Benchmark for cubic VO

Debye temperature. Calculations give 434 K with RPBE, 663 K with hybrid DFT (HSE06), 676 K with HSEsol, 642 K with B3LYP, 331 K with vdW-DF2, 621 K with r²SCAN+D3, 640 K with vdW-DF-cx, 663 K with PBE0, 618 K with PBE+U, 648 K with r²SCAN+U, 616 K with DFT (r2SCAN), 631 K with rev-vdW-DF2, 620 K with r²SCAN+D4 and 636 K with vdW-DF3-opt2. In the lab it is 614 K.

Formation energy. Calculations give -2.228 eV/atom with DFT (r2SCAN), -1.843 eV/atom with optB86b-vdW, -2.013 eV/atom with PET-OMATPES (a learned potential that was trained on r²SCAN), at its own relaxed structure and not DFT's, -2.483 eV/atom with hybrid DFT (HSE06), -1.54 eV/atom with revPBE, -1.794 eV/atom with BLYP, -1.728 eV/atom with BEEF-vdW, with its ensemble's spread, -1.728 eV/atom with BEEF-vdW, -1.66 eV/atom with DFT (PBEsol), -1.842 eV/atom with rVV10, -1.67 eV/atom with DFT (PBE), -2.125 eV/atom with r²SCAN+U, -2.071 eV/atom with PBE+U and -1.858 eV/atom with DFT-LDA. In the lab it is -431.8 kJ/mol, or -2.238 eV/atom (formation enthalpy, face-centred cubic, 298 K) and -432 kJ/mol, or -2.239 eV/atom (formation enthalpy, 298 K).

Lattice constant a. Calculations give 4.298 Å with r²SCAN0, 4.091 Å with DFT-LDA, 4.177 Å with AM05, 4.368 Å with PBE+U and 4.186 Å with DFT (PBEsol). Experiment gives 4.09 Å (NaCl type, at 1:1 composition, vacancies on both sublattices), 4.063 Å (rock salt, nominal composition, highly nonstoichiometric oxide) and 4.108 Å (cubic).

Volume. Calculations give 9.93 Å³/atom with r²SCAN0, 9.26 Å³/atom with DFT (PBE), 9.084 Å³/atom with DFT (r2SCAN), 9.87 Å³/atom with PBE0, 9.023 Å³/atom with PET-MAD-S 1.6 (machine-learned potential), 9.65 Å³/atom with MS2, 11.04 Å³/atom with MACE-MPA-0 (machine-learned potential), 9.45 Å³/atom with HSE06+D3, 9.29 Å³/atom with vdW-DF3-opt2, 8.948 Å³/atom with PBEsol+U, 8.559 Å³/atom with DFT-LDA, 10.42 Å³/atom with PBE+U, 8.864 Å³/atom with DFT (PBEsol) and 9.85 Å³/atom with hybrid DFT (HSE06). Experiment gives 8.57 Å³/atom (diffraction).

Cohesive energy. Calculations give 6.17 eV/atom with r²SCAN+rVV10 and 5.97 eV/atom with DFT (r2SCAN). Measurements give 1195 kJ/mol, or 6.193 eV per atom (heats of formation).

Density. Calculations give 6.308 g/cm³ with DFT (PBEsol) and 6.493 g/cm³ with DFT-LDA. Measurements give 5.758 g/cm³, 5.55 g/cm³ (298 K), 5.76 g/cm³ (cubic, defect NaCl type) and 5.6 g/cm³.